Computed values

Task: estimate the r²SCAN result for Cu3GaO6 (space group P2/m).
Answer: largest atomic moment 0.71 μB, magnetisation 0.16 T, size of the spin polarisation at Fermi level 66 % and lead of parallel spins over the best other order 7 meV per magnetic atom

Q: What does HSE give for schiavinatoite (NbBO₄)?
A: The theoretical least direct gap is 4.27 eV.

Q: What does r²SCAN give for La₂ScCrS₆ (space group P2₁/c, no. 14)?
A: The mean on site force constant (La) is 109 N/m, the mean on site force constant (Sc) is 135 N/m, the mean on site force constant (Cr) is 160 N/m and the mean on site force constant (S) is 110 N/m.

Task: estimate the r2SCAN+rVV10 result for CsTi₃Sb₃ (space group C2/m, no. 12) (remark: the magnetic order is undecided).
Answer: largest atomic moment 0.54 μB, magnetisation 0.00 T, size of the spin polarisation at Fermi level 0.00 % and lead of parallel spins over the best other order -3 meV per magnetic atom

Q: What does rigid-ion Morse (force field) give for BaSnO₃ (space group P2₁/m, no. 11)?
A: The volume is 21.5 Å³ per atom.
When BaSnO3 (Pm-3m) is measured, the volume is 13.87 Å³/atom (diffraction).

Q: What does r2SCAN+rVV10 give for AgSbTeSe (space group P4/mmm)?
A: The energy of formation is -0.11 eV per atom.

Task: estimate the r2SCAN with HSE06 band edges result for a substitutional nitrogen impurity at the oxygen site (N_{O}) in YInO₃ (space group P6₃cm, no. 185) (site 4b at 1/3 2/3 0.24).
Answer: emission width at 300 K (hole capture at charge -1) 0.58 eV

Q: What does r²SCAN give for In2GeS4 (space group Pnma) (at 300 K)?
A: The median free path (heat carriers) is 27 nm, the median speed (heat carriers) is 1.8 km/s and the median lifetime (heat carriers) is 15 ps.

Task: estimate the r2SCAN with spin–orbit coupling result for p-type conduction in Ca₃Rh(CN)₃ (space group P6₃/m, no. 176) (remark: The undoped crystal's own electrons and holes change the coefficient by 10 μV/K or more up to 10¹⁸ per cm³ at 600 K and up to 10¹⁹ at 900 K, and the second set's often at heavier doping and lower temperature too. Those values, of which some even have their sign reversed, hang on the gap, and on giving electrons and holes the same relaxation time. r2SCAN usually makes a gap too narrow. HSE06 gives these bands a gap of 1.29 eV).
Answer: Seebeck coefficient at 600 K (doping 1e+18 per cm³) 708 μV/K, Seebeck coefficient at 600 K (doping 1e+19 per cm³) 609 μV/K, Seebeck coefficient at 600 K (doping 1e+20 per cm³) 411 μV/K and Seebeck coefficient at 600 K (doping 1e+21 per cm³) 210 μV/K

Task: estimate the r2SCAN+rVV10 result for C12H36Br2P4Tc (space group I-42m).
Answer: electron mass (in the ab plane) 19 m_e and electron mass (along c) 12 m_e

Q: What does r²SCAN give for Tm3Cu4Ge4 (space group Immm) (remark: 4f levels left out)?
A: The theoretical band gap is 0.00 eV.

Q: What does PET-OMat-S (machine-learned potential) give for Ca₂Pd₂Al (space group Fdd2, no. 43)?
A: The energy of formation is -0.76 eV per atom.

Task: estimate the r2SCAN+rVV10, harmonic result for SrScPt (space group P4/nmm, no. 129).
Answer: lowest optical phonon at Γ (negative if imaginary) by r2SCAN 57 cm⁻¹, highest phonon at Γ without the LO shift by r2SCAN 276 cm⁻¹, lowest phonon among the waves that double the cell (negative if imaginary) by r2SCAN 23 cm⁻¹, most imaginary phonon (negative, or 0 if there is none) by r2SCAN 0 cm⁻¹, top of the phonon spectrum by r2SCAN 286 cm⁻¹ and mean phonon frequency by r2SCAN 122 cm⁻¹

Q: What does r²SCAN give for NaOsF₈ (space group P4/nmm, no. 129)?
A: The hole mass (in the ab plane) is 47 m_e and the hole mass (along c) is 17 m_e.

Task: estimate the r²SCAN result for Au11Bi3 (space group Immm).
Answer: resistivity times mean free path along worst axis 27.6 ×10⁻¹⁶ Ω m²

Task: estimate the r²SCAN result for MgTa₂Ir₃ (space group P4/mmm, no. 123).
Answer: interband ε2 (3 eV) 21 and interband ε2 (5 eV) 13

Q: What does r²SCAN give for TmPdGa₂ (space group Cmcm, no. 63)?
A: The absorption of a small sphere in water (400 to 700 nm) is 17 μm²/μm³ and the absorption of a small sphere in water (700 to 1350 nm) is 5.7 μm²/μm³.

Task: estimate the DD-RSH-CAM result for ScBr₂I (space group C2/m, no. 12).
Answer: theoretical band gap 4.80 eV

Task: estimate the GGA-PBEsol result for Rb₂NaCaF₆ (space group Fm3̄m, no. 225) (at 6 GPa).
Answer: lowest optical phonon at the zone centre (negative if imaginary) -62.45 cm⁻¹

Q: What does r2SCAN+rVV10 give for a Mg₂Cd₃Se₅(100) slab (space group I4̄m2, no. 119) (terminated by Mg₂Cd₃Se₅ over Mg₂Cd₃Se₅)?
A: The outer atoms move out from slab middle (Cd) is -0.52 Å, the outer atoms move out from slab middle (Se) is 0.18 Å and the outer atoms move out from slab middle (Mg) is -0.42 Å.

Q: What does r2SCAN+U give for MgV₅O₁₀ (space group P1, no. 1)?
A: The density is 4.17 g/cm³ and the energy above competing phases is 68 meV/atom.

Task: estimate the r²SCAN result for beta-PtO₂ (space group Pnnm, no. 58) (at 600 K).
Answer: frequency below which heat is carried (50%) 133 cm-1 and frequency below which heat is carried (90%) 213 cm-1

Q: What does HSE give for Sn substituting for Cu (site 1 of 2) in Cu3PSe4 (space group Pmn21) (1 in 12)?
A: The substitution energy is 1.75 eV.

Task: estimate the r2SCAN+rVV10 result for monolayer PbI2 on Ir(110) (remark: the sheet didn't stay whole).
Answer: unrelaxed work of separation 1.228 J/m², spacing 2.50 Å and work function of the contact 4.997 eV

Task: estimate the r2SCAN+U+rVV10 shifted to the HSE06 gap result for PbMn₅Cl₁₂ (space group C2/m, no. 12).
Answer: onset of direct absorption at 1 per μm 5.02 eV, theoretical onset above band gap 0.30 eV, onset of direct absorption at 10 per μm 5.66 eV, direct absorption at 589 nm 0.00 per μm and efficiency of an ideal solar cell 0.5 μm thick by direct absorption 0.0 %

Task: estimate the GGA-PBEsol result for a substitutional sulfur impurity at the arsenic site (S_{As}) (site 2 of 4) in Ga₈As₅Sb₃ (space group P4̄, no. 81) (1 in 10).
Answer: theoretical gap between filled and empty levels 0.000 eV

Task: estimate the LDA result for a neutral chlorine-on-nitrogen antisite defect (Cl_{N}) in RbNiC₂N₂Cl (space group I4/mmm, no. 139) (28-atom cell, from the pure elements) (remark: doubtful: it includes the strain energy of another functional's geometry).
Answer: defect formation energy 5.05 eV

Task: estimate the LDA result for Hf2ZrS2Se2Te2 (space group C2/m) (remark: doubtful: it includes the strain energy of another functional's geometry).
Answer: energy of formation -1.27 eV per atom

Q: What does r2SCAN+rVV10 give for PdSe₂ (space group P2₁/c, no. 14)?
A: The hole density of states mass is 2.2 m_e, the effective density of valence states at 300 K is 8.1e+19 per cm³ and the distance to the next valence band is 0.82 eV.

Q: What does r²SCAN give for NbAu₃ (space group P4/mmm, no. 123)?
A: The resistivity from phonons at 300 K (in the basal plane) is 11.36 μΩ cm, the resistivity from phonons at 300 K (along c) is 22.98 μΩ cm, the electron-phonon coupling constant λ is 0.410 and the electrons' mean free path at 300 K is 8.301 nm.

Task: estimate the r2SCAN with HSE06's shift result for amorphous Al57Zn37Si6 oxide (remark: a learned potential made the glass).
Answer: refractive index at 633 nm 1.740

Task: estimate the r²SCAN result for MoPtO₄ (space group I4₁md, no. 109) (on the lattice of MnPtO4).
Answer: mean distance to the nearest neighbour 1.915 Å and mean distance from the Mo site to its 6 nearest neighbours 1.924 Å